Calculated properties

| Formula | Symmetry | Case | Method | Remark | Result | lab value |
|---|---|---|---|---|---|---|
| Ag₂BaCaP₂ | P-3m1 | CB electrons | HSE06 + spin-orbit coupling | - | Seebeck coefficient at 600 K (doping 1e+18 per cm³) -487 μV/K; Seebeck coefficient at 600 K (doping 1e+19 per cm³) -444 μV/K; Seebeck coefficient at 600 K (doping 1e+20 per cm³) -255 μV/K; Seebeck coefficient at 600 K (doping 1e+21 per cm³) -97 μV/K | - |
| Ba₂F₆Mg | P-3m1 | - | DFT (PBEsol) | - | computed band gap 7.4 eV | - |
| CsTa₆Te₁₂ | P-1 | - | r2SCAN+rVV10 | - | volume 34 Å³/atom | - |
| MnGa2Se4 | I-4 | - | r2SCAN meta-GGA | - | bulk modulus 39 GPa | bulk modulus 44 GPa (low-pressure tetragonal phase, high-pressure X-ray diffraction) |
| LaNO₂Zr | Pnma | - | r2SCAN meta-GGA | - | distance to the next valence band 0.00 eV | - |
| AgNb3O8 | Ibam | interstitial O | r2SCAN with HSE06 band edges | further charges may be stable | transition level above valence band (+1/0) 1.11 eV; transition level below conduction band (+1/0) 1.93 eV; transition level above valence band (0/-2) 1.64 eV | - |
| Ca₃Ga₃PtSn₂ | P-62m | - | r2SCAN meta-GGA | - | formation energy -0.7 eV/atom | - |
| K₂CmCl₅ | Pnma | - | r2SCAN+rVV10 | - | nearest neighbours (Cm–Cl) 2.73 Å; nearest neighbours (K–Cl) 3.11 Å | - |
| strontium thioaluminate | Cccm | - | r2SCAN meta-GGA | - | density 2.70 g/cm³; energy above competing phases 9 meV/atom; cohesive energy 4.66 eV/atom | - |
| strontium tungstate | P2₁/c | - | r2SCAN+rVV10 | - | bulk modulus 70 GPa | SrWO4 (I41/a): bulk modulus 64 GPa |
| pyrite-type platinum pernitride | - | Pt vacancy, μi fixed by the host's decomposition phases | r2SCAN with HSE06 band edges | further charges may be stable | formation energy with Fermi level at valence band top (charge -4) 10.34 eV | - |
| AlMg₂NO₂ | Cmc2₁ | - | r2SCAN meta-GGA | - | lowest optical phonon at the zone centre (negative if imaginary) 185.9 cm⁻¹; mean electronic relative permittivity 3.293; long-wavelength refractive index (mean over directions) 1.815 | - |